Calculated properties

[DFT (r2SCAN)] monoclinic ZrCrAgS₄ [No. 10]: entropy of lattice vibrations at 50 K = 28.0 J/(mol K), entropy of lattice vibrations at 100 K = 74.2 J/(mol K), entropy of lattice vibrations at 200 K = 157.5 J/(mol K), entropy of lattice vibrations at 298 K = 218.4 J/(mol K), entropy of lattice vibrations at 600 K = 334.6 J/(mol K), entropy of lattice vibrations at 1000 K = 422.1 J/(mol K)
[DFT (r2SCAN)] InGeIrO6 [P-31c]: entropy of lattice vibrations at 50 K = 9.0 J/(mol K), entropy of lattice vibrations at 100 K = 36.0 J/(mol K), entropy of lattice vibrations at 200 K = 99.9 J/(mol K), entropy of lattice vibrations at 298 K = 158.4 J/(mol K), entropy of lattice vibrations at 600 K = 290.7 J/(mol K), entropy of lattice vibrations at 1000 K = 398.7 J/(mol K)
[DFT (r2SCAN)] Cs2LiGaF6 [P-3m1]: entropy of lattice vibrations at 50 K = 47 J/(mol K), entropy of lattice vibrations at 100 K = 114 J/(mol K), entropy of lattice vibrations at 200 K = 223 J/(mol K), entropy of lattice vibrations at 298 K = 305 J/(mol K), entropy of lattice vibrations at 600 K = 466 J/(mol K), entropy of lattice vibrations at 1000 K = 590 J/(mol K)
[r2SCAN+U+rVV10] W2OF8 [P1]: entropy of lattice vibrations at 50 K = 37 J/(mol K), entropy of lattice vibrations at 100 K = 97 J/(mol K), entropy of lattice vibrations at 200 K = 201 J/(mol K), entropy of lattice vibrations at 298 K = 282 J/(mol K), entropy of lattice vibrations at 600 K = 450 J/(mol K), entropy of lattice vibrations at 1000 K = 583 J/(mol K)
[r2SCAN+rVV10] CaMg5Bi4 [P-3m1]: entropy of lattice vibrations at 50 K = 71 J/(mol K), entropy of lattice vibrations at 100 K = 168 J/(mol K), entropy of lattice vibrations at 200 K = 310 J/(mol K), entropy of lattice vibrations at 298 K = 403 J/(mol K), entropy of lattice vibrations at 600 K = 573 J/(mol K), entropy of lattice vibrations at 1000 K = 699 J/(mol K)
[r2SCAN+rVV10] hexagonal TlCu(CO₃)(OH) [No. 176]: entropy of lattice vibrations at 50 K = 28.8 J/(mol K), entropy of lattice vibrations at 100 K = 68.0 J/(mol K), entropy of lattice vibrations at 200 K = 129.6 J/(mol K), entropy of lattice vibrations at 298 K = 177.6 J/(mol K), entropy of lattice vibrations at 600 K = 281.6 J/(mol K), entropy of lattice vibrations at 1000 K = 369.6 J/(mol K)
[DFT (r2SCAN)] cubic Cr₄GaNiS₈ [No. 216]: entropy of lattice vibrations at 50 K = 17 J/(mol K), entropy of lattice vibrations at 100 K = 77 J/(mol K), entropy of lattice vibrations at 200 K = 220 J/(mol K), entropy of lattice vibrations at 298 K = 333 J/(mol K), entropy of lattice vibrations at 600 K = 560 J/(mol K), entropy of lattice vibrations at 1000 K = 735 J/(mol K)
[r2SCAN+U] perovskite RbMnF3 [Pm-3m]: entropy of lattice vibrations at 50 K = 15.5 J/(mol K), entropy of lattice vibrations at 100 K = 51.5 J/(mol K), entropy of lattice vibrations at 200 K = 113.0 J/(mol K), entropy of lattice vibrations at 298 K = 156.5 J/(mol K), entropy of lattice vibrations at 600 K = 239.5 J/(mol K), entropy of lattice vibrations at 1000 K = 302.0 J/(mol K)
[DFT (r2SCAN)] D03 Mg₃La: entropy of lattice vibrations at 50 K = 15.2 J/(mol K), entropy of lattice vibrations at 100 K = 47.2 J/(mol K), entropy of lattice vibrations at 200 K = 101.2 J/(mol K), entropy of lattice vibrations at 298 K = 138.0 J/(mol K), entropy of lattice vibrations at 600 K = 205.6 J/(mol K), entropy of lattice vibrations at 1000 K = 256.0 J/(mol K)
[r2SCAN+U+rVV10] triclinic Rh₂NiF₁₂ [No. 2]: entropy of lattice vibrations at 50 K = 30 J/(mol K), entropy of lattice vibrations at 100 K = 99 J/(mol K), entropy of lattice vibrations at 200 K = 234 J/(mol K), entropy of lattice vibrations at 298 K = 344 J/(mol K), entropy of lattice vibrations at 600 K = 574 J/(mol K), entropy of lattice vibrations at 1000 K = 758 J/(mol K)
[DFT (r2SCAN)] rhombohedral Y₆SbO₁₂ [No. 148]: entropy of lattice vibrations at 50 K = 21 J/(mol K), entropy of lattice vibrations at 100 K = 89 J/(mol K), entropy of lattice vibrations at 200 K = 251 J/(mol K), entropy of lattice vibrations at 298 K = 390 J/(mol K), entropy of lattice vibrations at 600 K = 684 J/(mol K), entropy of lattice vibrations at 1000 K = 918 J/(mol K)
[DFT (r2SCAN)] tetragonal ZnCu₂O₄ [No. 88]: entropy of lattice vibrations at 50 K = 7.0 J/(mol K), entropy of lattice vibrations at 100 K = 30.8 J/(mol K), entropy of lattice vibrations at 200 K = 86.1 J/(mol K), entropy of lattice vibrations at 298 K = 133.7 J/(mol K), entropy of lattice vibrations at 600 K = 238.0 J/(mol K), entropy of lattice vibrations at 1000 K = 323.4 J/(mol K)
[DFT (r2SCAN)] Ir2S3 [Pbcn]: entropy of lattice vibrations at 50 K = 6.5 J/(mol K), entropy of lattice vibrations at 100 K = 27.5 J/(mol K), entropy of lattice vibrations at 200 K = 75.0 J/(mol K), entropy of lattice vibrations at 298 K = 113.5 J/(mol K), entropy of lattice vibrations at 600 K = 193.5 J/(mol K), entropy of lattice vibrations at 1000 K = 255.5 J/(mol K) [measured: standard entropy 23.2 cal/(mol K) (298 K)]
[DFT (r2SCAN)] Pb4ZrTi3O12 [I4mm]: entropy of lattice vibrations at 50 K = 62 J/(mol K), entropy of lattice vibrations at 100 K = 166 J/(mol K), entropy of lattice vibrations at 200 K = 356 J/(mol K), entropy of lattice vibrations at 298 K = 506 J/(mol K), entropy of lattice vibrations at 600 K = 816 J/(mol K), entropy of lattice vibrations at 1000 K = 1062 J/(mol K)
[DFT (r2SCAN)] tetragonal Ge₃O₄ [No. 135]: entropy of lattice vibrations at 50 K = 9.8 J/(mol K), entropy of lattice vibrations at 100 K = 35.0 J/(mol K), entropy of lattice vibrations at 200 K = 91.0 J/(mol K), entropy of lattice vibrations at 298 K = 139.3 J/(mol K), entropy of lattice vibrations at 600 K = 245.0 J/(mol K), entropy of lattice vibrations at 1000 K = 330.4 J/(mol K)
[DFT (r2SCAN)] orthorhombic Sc₂Cu₂Ba₄O₉ [No. 69]: entropy of lattice vibrations at 50 K = 41 J/(mol K), entropy of lattice vibrations at 100 K = 136 J/(mol K), entropy of lattice vibrations at 200 K = 313 J/(mol K), entropy of lattice vibrations at 298 K = 447 J/(mol K), entropy of lattice vibrations at 600 K = 717 J/(mol K), entropy of lattice vibrations at 1000 K = 928 J/(mol K)
[DFT (r2SCAN)] Ta [P-421m]: entropy of lattice vibrations at 50 K = 4.7 J/(mol K), entropy of lattice vibrations at 100 K = 14.8 J/(mol K), entropy of lattice vibrations at 200 K = 29.5 J/(mol K), entropy of lattice vibrations at 298 K = 38.9 J/(mol K), entropy of lattice vibrations at 600 K = 56.1 J/(mol K), entropy of lattice vibrations at 1000 K = 68.7 J/(mol K) [measured: Ta (Im-3m): standard entropy 41.5 J/(mol K) (298.15 K, evaluated compilation)]
[DFT (r2SCAN)] orthorhombic Ru₂Ca₂O₇ [No. 46]: entropy of lattice vibrations at 50 K = 13 J/(mol K), entropy of lattice vibrations at 100 K = 52 J/(mol K), entropy of lattice vibrations at 200 K = 141 J/(mol K), entropy of lattice vibrations at 298 K = 218 J/(mol K), entropy of lattice vibrations at 600 K = 384 J/(mol K), entropy of lattice vibrations at 1000 K = 518 J/(mol K)
[DFT (r2SCAN)] monoclinic KGaS₂O₈ [No. 12]: entropy of lattice vibrations at 50 K = 20 J/(mol K), entropy of lattice vibrations at 100 K = 65 J/(mol K), entropy of lattice vibrations at 200 K = 150 J/(mol K), entropy of lattice vibrations at 298 K = 220 J/(mol K), entropy of lattice vibrations at 600 K = 379 J/(mol K), entropy of lattice vibrations at 1000 K = 517 J/(mol K)
[DFT (r2SCAN)] trigonal Na₂SO₃ [No. 147]: entropy of lattice vibrations at 50 K = 11.4 J/(mol K), entropy of lattice vibrations at 100 K = 43.2 J/(mol K), entropy of lattice vibrations at 200 K = 99.6 J/(mol K), entropy of lattice vibrations at 298 K = 142.2 J/(mol K), entropy of lattice vibrations at 600 K = 230.4 J/(mol K), entropy of lattice vibrations at 1000 K = 302.4 J/(mol K) [measured: standard entropy 145.9 J/(mol K) (298.15 K, evaluated compilation)]
[DFT (r2SCAN)] tetragonal scheelite NbLuO₄: entropy of lattice vibrations at 50 K = 9.6 J/(mol K), entropy of lattice vibrations at 100 K = 34.2 J/(mol K), entropy of lattice vibrations at 200 K = 82.8 J/(mol K), entropy of lattice vibrations at 298 K = 124.2 J/(mol K), entropy of lattice vibrations at 600 K = 213.0 J/(mol K), entropy of lattice vibrations at 1000 K = 285.6 J/(mol K)
[r2SCAN+rVV10] Hg2CdTeSe2 [Cmc21]: entropy of lattice vibrations at 50 K = 82.2 J/(mol K), entropy of lattice vibrations at 100 K = 153.0 J/(mol K), entropy of lattice vibrations at 200 K = 244.8 J/(mol K), entropy of lattice vibrations at 298 K = 302.4 J/(mol K), entropy of lattice vibrations at 600 K = 405.6 J/(mol K), entropy of lattice vibrations at 1000 K = 481.2 J/(mol K)
[DFT (r2SCAN)] tetragonal Sr₂SiO₃Cl₂ [No. 87]: entropy of lattice vibrations at 50 K = 22.4 J/(mol K), entropy of lattice vibrations at 100 K = 69.6 J/(mol K), entropy of lattice vibrations at 200 K = 150.4 J/(mol K), entropy of lattice vibrations at 298 K = 210.4 J/(mol K), entropy of lattice vibrations at 600 K = 331.2 J/(mol K), entropy of lattice vibrations at 1000 K = 428.0 J/(mol K)
[r2SCAN+U] monoclinic BiCoO₅P [No. 14]: entropy of lattice vibrations at 50 K = 14.4 J/(mol K), entropy of lattice vibrations at 100 K = 46.4 J/(mol K), entropy of lattice vibrations at 200 K = 109.6 J/(mol K), entropy of lattice vibrations at 298 K = 161.6 J/(mol K), entropy of lattice vibrations at 600 K = 275.2 J/(mol K), entropy of lattice vibrations at 1000 K = 369.6 J/(mol K)